{"compound": "orthorhombic sodium copper telluride NaCuTe", "space_group": "Pnma", "method": "the Wannier-Mott model (on r2SCAN's masses and permittivity)", "Wannier-Mott exciton radius [Å]": 53.5, "Wannier-Mott exciton binding energy [eV]": 0.016}
{"compound": "Lu2YCu", "space_group": "P4/mmm", "method": "PBEsol", "lowest zone-centre optical mode frequency [cm-1]": 70, "maximum phonon frequency ω_max at the Gamma point (no NAC) [cm-1]": 128, "frequency ω for in-phase motion of yttrium and its periodic copies [cm-1]": 95}
{"compound": "orthorhombic thallium barium oxide Tl2BaO4", "space_group": "Pnma", "method": "r²SCAN", "electron effective mass m* [mₑ]": 0.21}
{"compound": "triclinic CrAs2O7", "space_group": "P1", "method": "r²SCAN", "ρ [g cm⁻³]": 4.39, "decomposition energy ΔE_d (compound minus competing phases) [meV atom⁻¹]": 43, "cohesion energy [eV/atom]": 4.38}
{"compound": "rock-salt CsI", "measured": "CsI (Pm-3m): volume = 47.62 Å³/atom (diffraction)", "method": "PBEsol", "V/N [Å3/atom]": 56}
{"compound": "clausthalite (PbSe)", "measured": "bulk modulus = 54.1 GPa", "method": "PBE", "bulk modulus B_0 [GPa]": 47}
{"compound": "monoclinic W3S4Se2", "space_group": "Cm", "system": "neutral S-site vacancy (site 3 of 4), 27-atom host supercell, chemical potentials taken from the elemental phases", "method": "rev-vdW-DF2", "formation energy [eV]": 3.4}
{"compound": "Zr6NiSb2", "space_group": "P-62m", "method": "r²SCAN", "V/N [Å3/atom]": 21}
{"compound": "LiSb5S8", "space_group": "P-1", "method": "HSE06", "theoretical band gap E_g [eV]": 1.8}
{"compound": "tetragonal B3N2As", "space_group": "I-4m2", "system": "(001) in-plane biaxial strain of -0.8%", "method": "GFN1-xTB (tight binding)", "strain energy E_s [meV atom⁻¹]": 1.910, "average in-plane normal stress (+ tensile, − compressive) [GPa]": -4.711}
{"compound": "tetragonal intermetallic TaRu2Al", "space_group": "P4/mmm", "method": "PBEsol", "lowest optical-branch frequency at the BZ center (negative for an imaginary mode) [cm-1]": 143.7, "phonon contribution to the basal-plane electrical resistivity at 300 K [uOhm cm]": 18.13, "c-axis ρ_e-ph at 300 K [uOhm cm]": 6.271, "e-ph coupling constant": 0.092, "electron mean free path at 300 K [nm]": 43.52}
{"compound": "tetragonal barium hafnium tin oxide Ba3HfSn2O9", "space_group": "P4/mmm", "method": "SevenNet-0 (machine-learned potential)", "formation energy per atom [eV/atom]": -2.6}
{"compound": "D022 TaAl3", "system": "(110) in-plane biaxial strain of -3.6%", "measured": "unstrained TaAl3 (I4/mmm): band gap = 0 eV (metallic, no gap)", "method": "PBE", "theoretical band gap E_g [eV]": 0.0}
{"compound": "3R-MoS2", "space_group": "R3m", "system": "sheet, 2 layers", "measured": "MoS2 (P63/mmc): surface electron affinity = 4 eV", "method": "LDA", "remark": "doubtful", "CBM depth below vacuum [eV]": 4.2}
{"compound": "tetragonal Ca6BiAsN2", "space_group": "P4/mmm", "method": "r2SCAN+rVV10", "Raman shift of the most intense peak [cm-1]": 253, "Raman scattering efficiency of the strongest peak above 50 cm⁻¹ [10⁻⁹ per cm and steradian]": 326.1, "total Raman scattering efficiency above 50 cm⁻¹ (excluding LO modes) [10⁻⁹ per cm and steradian]": 337.5, "integrated intensity of the dominant Raman line normalised to the sum over all lines above 50 cm⁻¹ (LO lines excluded) [%]": 97, "maximum phonon frequency ω_max at the Gamma point (no NAC) [cm-1]": 433}
{"compound": "Sr2NbO4", "space_group": "P4/mmm", "system": "wavelength: 633, thickness: 10", "method": "r2SCAN+rVV10, for the best-conducting or the mean polarisation", "lowest plasmon energy ħω_p (highest-conductivity or averaged polarization) [eV]": 1.92, "photon energy at which the interband ε_2 reaches 1 for the best-conducting or the mean polarization [eV]": 4.34}
{"compound": "tetragonal Ba2SiP4", "space_group": "I-42d", "method": "r2SCAN+rVV10", "V/N [Å3/atom]": 26}
{"compound": "orthorhombic intermetallic ZrAgAu", "space_group": "Cmcm", "method": "r2SCAN+rVV10", "V/N [Å3/atom]": 19}
{"compound": "C15 TaV2", "measured": "volume = 15.29 Å³/atom (diffraction)", "method": "r²SCAN", "V/N [Å3/atom]": 15}
{"compound": "tetragonal intermetallic BaIrGa", "space_group": "P4/nmm", "system": "(001) slab", "method": "r²SCAN", "work function φ [eV]": 1.9}
{"compound": "hexagonal Rb3Lu(O2)3", "space_group": "P6_3/m", "method": "r²SCAN", "net spin moment [μ_B/atom]": 0.0}
{"compound": "tetragonal thallium lead telluride Tl4PbTe3", "space_group": "I4/mcm", "method": "HSE06 with spin-orbit coupling", "HSE06+SOC band gap [eV]": 0.10, "E_inv (HSE06, negative for inverted bands) [eV]": 0.88, "topologically nontrivial band gap calculated with HSE06 [eV]": 0.00}
{"compound": "Zr3Ti2N5", "space_group": "C2/m", "system": "(100) surface, 3.5 Å film", "method": "PBEsol", "remark": "doubtful: it includes the strain energy of another functional's geometry", "γ_surf [J/m²]": 2.2}
{"compound": "TiNiGe2", "space_group": "Pmn21", "method": "r²SCAN", "formation energy per atom [eV/atom]": -0.3}
{"compound": "hexagonal ordered Nb0.75Ta0.25N", "space_group": "P-6m2", "method": "r²SCAN", "lowest optical-branch frequency at the BZ center (negative for an imaginary mode) [cm-1]": 110.9}
{"compound": "tetragonal Cu2ZnGeTe4", "space_group": "I-4", "method": "HSEsol", "formation energy per atom [eV/atom]": -0.3}
{"compound": "rhombohedral strontium uranium oxide Sr3UO6", "space_group": "R3", "system": "temperature: 300", "method": "Boltzmann equation in PET-OMat, on a structure that the potential relaxed and DFT didn't", "relative weight of the Wigner coherence term in κ_lat at 300 K (BTE with an ML interatomic potential) [%]": 11, "MLIP-BTE ratio of four-phonon to total scattering for heat-conducting modes at T = 300 K [%]": 5, "Λ at κ_cum/κ_L = 0.5 (MLP-based phonon BTE, 300 K) [nm]": 35.4}
{"compound": "SrCu2GeS4", "space_group": "I-42m", "method": "AFQMC on cohesion (against r2SCAN)", "cohesive energy correction ΔE_coh from AFQMC [eV/atom]": 0.00}
{"compound": "orthorhombic lithium scandium zirconium oxide LiScZr2O6", "space_group": "Pmn2_1", "system": "compare: mixture", "method": "BEEF-vdW against the same mixture", "formation energy from competing phases (BEEF-vdW) [meV atom⁻¹]": 12}
{"compound": "cubic hafnium nickel silicide HfNiSi", "space_group": "F-43m", "system": "8 GPa", "method": "PBEsol", "a-axis length [Å]": 5.638, "ρ [g cm⁻³]": 9.831, "mean nearest-neighbor separation [Å]": 2.441, "shortest Hf–neighbor distance in the first coordination shell [Å]": 2.441, "longest Hf–X distance (X = first-shell neighbor) [Å]": 2.441, "ΔV/V_0 [%]": -4.250}
{"compound": "tetragonal potassium yttrium manganese oxide KYMn2O6", "space_group": "P4/mmm", "method": "r²SCAN", "V/N [Å3/atom]": 11}
{"compound": "tetragonal lithium cadmium zinc phosphide Li4Cd3ZnP4", "space_group": "I-42m", "method": "r²SCAN", "formation energy per atom [eV/atom]": -0.6}